DFT results

Calculations on Hf₄AlC₂P in P6̄m2 with r²SCAN yield a nearest neighbours (Hf–C) of 2.29 Å, a nearest neighbours (Hf–P) of 2.62 Å and a nearest neighbours (Hf–Al) of 2.99 Å. With HSE06, we obtain for GaVI4 in P2/m a computed band gap of 0.13 eV. Calculations on electron carriers in lanthanum palladium sulfide (La₂PdS₃) in C2/c with HSE06+SOC yield a Seebeck coefficient at 300 K (doping 1e+18 per cm³) of -361 μV/K, a Seebeck coefficient at 300 K (doping 1e+19 per cm³) of -175 μV/K and a Seebeck coefficient at 300 K (doping 1e+20 per cm³) of -52 μV/K. Calculations on electron carriers in Bi₃AsTe₆ in R3m with r2SCAN+SOC (remark: The undoped crystal's own electrons and holes change the coefficient by 10 μV/K or more up to 10¹⁹ per cm³ at 300 K, up to 10¹⁹ at 600 K and up to 10²⁰ at 900 K, and the second set's often at heavier doping and lower temperature too. Those values, of which some even have their sign reversed, hang on the gap, and on giving electrons and holes the same relaxation time. r2SCAN usually makes a gap too narrow. HSE06 gives these bands a gap of 0.07 eV) yield a Seebeck coefficient at 600 K (doping 1e+20 per cm³) of -101 μV/K. Calculations on intermetallic TiVWIr in F4̄3m with r²SCAN yield a colour CIELAB (L*) of 82, a colour CIELAB (a*) of 2, a colour CIELAB (b*) of -2 and a colour CIELAB (C*) of 3. Calculations on tetragonal Hg₂GeSe₄ (001)/cubic barium stannate (100) with r2SCAN+rVV10 yield a work of separation of 0.747 J/m², a shortest distance across of 2.25 Å and an interface dipole of -0.0479 eV. Experimentally, unstrained InSe (P-6m2) has a band gap of 1.31 eV (4 K, near-band-edge photoluminescence peak). Calculations on ε-InSe (+1.5% axial strain in the [112̄0] direction) with HSE06+D3 yield a computed band gap of 1.10 eV. With r2SCAN+U, we obtain for BiCrBO₅ in C2/c a states at the Fermi level per eV per atom of its element (Bi 6s) of 0.087, a states at the Fermi level per eV per atom of its element (Bi 6p) of 0.015, a states at the Fermi level per eV per atom of its element (Cr 3d) of 0.47, a states at the Fermi level per eV per atom of its element (B 2p) of 0.006 and a states at the Fermi level per eV per atom of its element (O 2p) of 0.14. With r2SCAN+rVV10, we obtain for C₇H₁₂INO in P1̄ a mean Bader basin volume (C) of 7.6 Å³, a mean Bader basin volume (H) of 6.0 Å³, a mean Bader basin volume (O) of 17.8 Å³, a mean Bader basin volume (N) of 12.8 Å³ and a mean Bader basin volume (I) of 46.2 Å³. With r²SCAN, we obtain for calcium ruthenium carbide (Ca₃RuC₄) in C2/m a mean Bader basin volume (Ca) of 13.3 Å³, a mean Bader basin volume (Ru) of 23.7 Å³ and a mean Bader basin volume (C) of 15.9 Å³. Calculations on ScSnSbTe₄ in R3m (-2% axial strain in the [0001] direction) with optB88-vdW yield a volume of 32.6 Å³ per atom. With r²SCAN, we obtain for intermetallic SrZnSn in P6₃/mmc a density of 5.33 g/cm³, an energy above competing phases of -47 meV/atom, a cohesive energy of 2.80 eV/atom and a states at Fermi level of 0.13 per eV per atom. With r2SCAN+rVV10, we obtain for Sr5Bi2O2 in P4/mmm (at 300 K) a frequency below which heat is carried (50%) of 48 cm-1 and a frequency below which heat is carried (90%) of 139 cm-1. Calculations on gold iridium oxide (AuIr₃O₈) in Cmmm with r²SCAN yield a volume of 11.0 Å³ per atom. With PBEsol, we obtain for intermetallic Hf₅Ru₄Co in P4/mmm a density of states within about 0.2 eV of the Fermi level of 0.412 states/eV per atom. With r²SCAN, we obtain for KNa₂P₃O₉ in P1̄ a mean phonon frequency (K) of 119 cm-1, a mean phonon frequency (Na) of 172 cm-1, a mean phonon frequency (P) of 627 cm-1 and a mean phonon frequency (O) of 517 cm-1. Calculations on CeAm₂Po₃ in Immm with r2SCAN+rVV10 yield an energy of formation of -1.38 eV per atom. Calculations on intermetallic Ca₂Au₂GaAl₃ in Cm with r²SCAN yield a plasma frequency of 4.34 eV, a rms Fermi velocity of 7.20 ×10⁵ m/s, a resistivity times mean free path of 20.2 ×10⁻¹⁶ Ω m², a lowest plasma frequency of 3.49 eV, a highest plasma frequency of 5.33 eV and a resistivity times mean free path along best axis of 14.0 ×10⁻¹⁶ Ω m². Calculations on strontium tin germanide (SrSnGe) in P3m1 with r²SCAN yield a states at the Fermi level of 0.059 per eV per atom. With HSE06+SOC, we obtain for Ba2ZnN2 in I4/mmm a undoped Seebeck coefficient (600 K) of -272 μV/K and a undoped Seebeck coefficient (900 K) of -208 μV/K. Calculations on Y₂Te₄O₁₁ in C2/c with r2SCAN shifted to the HSE06 gap yield a refractive index at 589 nm (at 46° from c) of 2.00, a refractive index at 589 nm (along b) of 2.14 and a refractive index at 589 nm (at 30° from a) of 2.26. Calculations on uranium hafnium zirconium carbide (UHfZr₂C₄) in R3m with r²SCAN yield a largest atomic moment of 1.00 μB, a magnetisation of 0.00 T, a size of the spin polarisation at Fermi level of 0.00 % and a lead of parallel spins over the best other order of -6 meV per magnetic atom. Calculations on the K₃NbO₂S₂(110) surface in Fmm2 (10.3 Å thick) with r²SCAN yield a surface energy of 0.31 J/m². Calculations on intermetallic CaMgPtSn in Cmc2₁ with r²SCAN yield an interband ε2 (3 eV) of 14 and an interband ε2 (5 eV) of 4.5.